Calculated properties

As measured, CoPdO2 (R-3m) has a work function of 7.8 eV (single crystal, (0001) face, scanning tunnelling microscopy).
Q: What does DFT (PBEsol) give for delafossite CoPdO₂(11-20) surface [R-3m] (5.6 Å thick film)?
A: The work function is 4.82 eV.

Task: estimate the DFT (PBE) result for Nb₃Ta₂N₅(100) surface [C2] (20.7 Å thick film).
Answer: work function 3.18 eV

Q: What does DFT (PBE) give for the (001) surface of Pt2NiTe3 [C2/m] (7.6 Å film)?
A: The work function is 4.64 eV.

Experimentally, VSe2 (P-3m1) has a work function of 5 eV (film, 1 layer, 300 K, synchrotron photoemission).
Q: What does rev-vdW-DF2 give for an isolated sheet of VSe₂ [P-3m1] (1 layer thick) (remark: not the ground state)?
A: The work function is 5.20 eV.